Calculated properties

When KZnSb [P-6m2] is calculated with HSE06, the calculated band gap is 1.2 eV. Experiment gives CaSiO2(OH)2 (suolunite, Fdd2) a density of 2.683 g/cm³. When CaSiO2(OH)2 [Cc] is calculated with r2SCAN+rVV10, the D_calc is 2.89 g/cm3, the energy above the lowest-energy combination of other phases is -1 meV atom⁻¹ and the energy of cohesion is 5.37 eV per atom. We ran r²SCAN on OsGaGe [P4/nmm] and found that its D_calc is 11.31 g/cm3, its energy of cohesion is 4.99 eV per atom and its total density of states (TDOS) at EF is 0.31 per eV per atom. We ran r2SCAN+rVV10 on Ca3LaBi2 [I4mm] (remark: the magnetic order is undecided) and found that its max. atomic moment is 0.27 μB, its magnetic polarization J is 0.04 T, its unsigned degree of spin polarisation at EF is 39 % and its ferromagnetic stabilization energy relative to the lowest competing magnetic order is 37.2 meV per magnetic atom. We ran r²SCAN on Na2MgGeS4 [I-42m] (remark: without LO-TO splitting) and found that its top zone-centre optical mode is 411 cm^-1. We ran HSE06 on Li2TiN2 [Ibam] and found that its E_f is -1.0 eV per atom. When Pb3CdTe2Se2 [P21/m] (2 + 2 superlattice) is calculated with r²SCAN, the E_f is -0.6 eV per atom. We ran MS2 on Ag [Im-3m] (remark: doubtful: it includes the strain energy of another functional's geometry) and found that its E − E_fcc is 40.91 meV atom⁻¹. Measurements on CaS (NaCl type, Fm-3m) at ambient pressure find a smallest direct gap of 5.34 eV (single crystal, 2 K, direct gap at X point). We ran AM05 on rocksalt calcium sulphide [Fm-3m] (under 3 GPa) and found that its calculated minimum direct band gap is 2.947 eV. We ran SevenNet-0 (machine-learned potential) on Li3ZnSn [R3m] and found that its bulk elastic modulus is 37 GPa. We ran r²SCAN on ZnCO3 (zinc carbonate) [R-3c] (in the CdCO3 lattice) and found that its calculated band gap is 3.0 eV. Experimentally, MgTe (phase not stated) has a zone-centre TO phonon of 235 cm⁻¹ (300 K, Raman spectroscopy). We ran PBEsol on MgTe (magnesium telluride) [F-43m] (remark: without LO-TO splitting) and found that its top zone-centre optical mode is 238 cm^-1. When SrCaCo2O4 [I4/mmm] (+0.75% equibiaxial strain in (110)) is calculated with MACE-MPA-0 (machine-learned potential), the strain energy per atom is 0.583 meV atom⁻¹ and the average in-plane normal stress (+ tensile, − compressive) is 0.933 GPa. Measurements on CuP2 (P21/c) find a volume of 16.14 Å³/atom (diffraction). We ran r²SCAN on CuP2 (copper diphosphide) [P21/c] and found that its cell volume per atom is 16 Å3/atom. When Na3SrB5O10 [P-1] is calculated with r2SCAN+rVV10, the total magnetic moment per atom is 0.0 Bohr magnetons per atom. When KLiBe2F6 [P1] is calculated with r2SCAN+rVV10, the cell volume per atom is 12 Å3/atom. Measurements on CuI (marshite, F-43m) find a formation enthalpy of -67.8 kJ/mol (298 K). We ran r2SCAN+D3 on wurtzite CuI [P63mc] and found that its E_f is -0.1 eV per atom. We ran r²SCAN on NbBi2 [I4/mcm] and found that its D_calc is 11.44 g/cm3, its energy of cohesion is 3.58 eV per atom and its total density of states (TDOS) at EF is 0.70 per eV per atom. We ran PBE on Rb substituting for K in KAu5 [P6/mmm] (1 in 6) and found that its substitution energy E_sub is 0.2 eV. When NiTe (P63/mmc) is measured, the density is 8.47 g/cm³ (imgreite, calculated from X-ray cell) and a = 3.96, c = 5.38 Å (imgreite, synthetic). We ran PBEsol on NiAs-type nickel(II) telluride [P63/mmc] and found that its D_calc is 8.741 g/cm3, its ⟨dNN⟩ is 2.612 Å, its lattice parameter a is 3.972 Å, its cell length c is 5.180 Å and its average Ni-site bond length (8 nearest neighbors) is 2.623 Å. When CuAl3 [I4/mmm] is calculated with PW91+SOC, the density of states N(E) averaged over approximately EF ± 0.2 eV is 0.336 states/eV per atom and the Fermi-surface average of vF is 12.81 10⁵ m/s. When MgBeIn2Te5 [P3m1] is calculated with r²SCAN, the electronic part of the relative permittivity at the r²SCAN level is 8.93. When CoV2O4 (spinel, Fd-3m) is measured, the saturation moment per atom is 0.19 μB. We ran r2SCAN+U+rVV10 on CoV2O4 [I41/amd] and found that its total magnetic moment per atom is 0.1 Bohr magnetons per atom. We ran r2SCAN+rVV10 on NaSnBr3 (sodium tin bromide) [Cc] and found that its D_calc is 3.90 g/cm3 and its energy of cohesion is 3.00 eV per atom. We ran r2SCAN with independent particles and G0W0's gap, at long wavelengths on CsTaMoO6 [Ima2] and found that its Δn(ω→0) in the IPA is 0.094 and its n(0) (IPA) is 2.11. We ran r²SCAN on orthorhombic dicalcium silicide [Pnma] and found that its cell volume per atom is 28 Å3/atom. We ran GLLB-SC on MgCN2 (magnesium cyanamide) [R-3m] (-1.2% equibiaxial strain in (0001)) and found that its directionally averaged hole effective mass (harmonic mean) is 1.520 m_0. We ran r²SCAN on Sr2BN2(N3) [R-3m] and found that its D_calc is 2.93 g/cm3, its energy above the lowest-energy combination of other phases is 35 meV atom⁻¹ and its energy of cohesion is 5.02 eV per atom. We ran PBE on NbMoN2 [P-3m1] (remark: without LO-TO splitting) and found that its top zone-centre optical mode is 578 cm^-1. We ran optB88-vdW on MgGeN2 (magnesium germanium nitride) [R3m] (-1.5% equibiaxial strain in (0001)) and found that its strain energy per atom is 5.204 meV atom⁻¹ and its average in-plane normal stress (+ tensile, − compressive) is -4.731 GPa. When K2LiVO4 [I-4] is calculated with HSE06, the calculated Eg^dir is 5.65 eV. When HfTe [P4/nmm] is calculated with r2SCAN+D4, the calculated band gap is 0.0 eV.